Reported measurements

compound	unit-cell volume (lab-measured)
YbFe4P12 (filled skutterudite, Im-3, Z = 2)	471.5 Å³, or 13.87 Å³ per atom
S (Fddd, 128 atoms per cell, 298 K, diffraction)	3297 Å³, or 25.76 Å³ per atom
LiV2O4 (normal cubic spinel, Fd-3m, Z = 8, single crystal, 193 K, single-crystal X-ray diffraction)	559.2 Å³, or 9.98 Å³ per atom
LaGeAu (P63mc, Z = 2, diffraction)	140.7 Å³, or 23.45 Å³ per atom
LaAl20Cr2 (Fd-3m, Z = 8, 298 K, diffraction)	3080 Å³, or 16.74 Å³ per atom
FeS2 (Pca21, 12 atoms per cell, diffraction)	159 Å³, or 13.25 Å³ per atom
CsUClO3 (P21/m, Z = 2, 296 K, diffraction)	271.1 Å³, or 22.59 Å³ per atom
C6H2Br2O (P21/c, Z = 4, 100 K, diffraction)	640.3 Å³, or 14.55 Å³ per atom